Calculated properties

formula	symmetry	case	functional	mean atomic volume [Å³ per atom]	observed
NaI	Fm-3m	-	LDA	31	volume 33.90 Å³/atom (diffraction)
CuAu-ordered GaP0.5As0.5	-	-	r²SCAN	22	-
LiRhGa2	Fm-3m	-	r2SCAN+rVV10	13	volume 13.55 Å³/atom (diffraction)
zinc-blende GaP	-	(001) plane strained biaxially by +0.75%	MACE-MPA-0 (machine-learned potential)	21	unstrained GaP (F-43m): volume 20.24 Å³/atom (diffraction)
Ba3TiNb2O10	Cmcm	-	r²SCAN	14	-
Y2RhPt4Si3	Ibam	-	r²SCAN	17	-
Li2MgBr4	I-42m	-	r2SCAN+rVV10	28	-
GaSiBr3	P2/m	-	r2SCAN+rVV10	30	-
halite (NaCl)	-	-	PBEsol	22	volume 22.19 Å³/atom (diffraction)
LuMg2Zn4	I4/mmm	-	r²SCAN	18	-
cubic BN	-	(110) plane strained biaxially by -2%	PET-MAD-S 1.6 (machine-learned potential)	6	unstrained BN (F-43m): volume 5.91 Å³/atom (diffraction)
zinc-blende GaAs	-	-	LDA	22	volume 22.59 Å³/atom (diffraction)
FeSeS	Pca2_1	-	r²SCAN	15	-
LiPdGa2	Fm-3m	-	LDA	14	volume 13.87 Å³/atom (diffraction)
hcp Ru	P6_3/mmc	under 3 GPa	PBEsol	13	Ru (P63/mmc) at ambient pressure: volume 13.57 Å³/atom (diffraction)
Hg3PbBi	I4mm	-	r2SCAN+rVV10	26	-
Sr2SnCl6	P-62m	-	r2SCAN+rVV10	25	-
TiMnGa	P6_3/mmc	-	PBE	15	-
Mo3Ni	Pm-3m	-	PBEsol	14	-
CdTh(PO4)2	Pc	-	r²SCAN	12	-
rock-salt RbF	Fm-3m	-	PBE	24	volume 22.43 Å³/atom (diffraction)
rock-salt NaF	Fm-3m	-	PET-OMAD-S (machine-learned potential)	13	volume 12.49 Å³/atom (341 K, diffraction)
rock-salt ScAs	-	-	PET-OMAD-S (machine-learned potential)	20	volume 20.39 Å³/atom (diffraction)
rock-salt RbH	-	-	PET-OMAD-S (machine-learned potential)	26	volume 27.50 Å³/atom (diffraction)
rock-salt BaS	-	under 4 GPa	rSCAN	31	BaS (Fm-3m) at ambient pressure: volume 32.58 Å³/atom (diffraction)
breathing pyrochlore LiInCr4O8	-	-	r²SCAN	11	-
Ni4Bi13I6	P2/m	-	r2SCAN+rVV10	33	-
LiSrVO4	P31c	-	r²SCAN	14	-
Li2CuO2	C2/m	-	r²SCAN	9	Li2CuO2 (Immm): volume 9.80 Å³/atom (diffraction)
CsF4	I-42d	-	r²SCAN	20	-
LiN	P4/mbm	-	r²SCAN	9	-
fcc Ir	-	-	LDA	14	volume 14.15 Å³/atom (diffraction)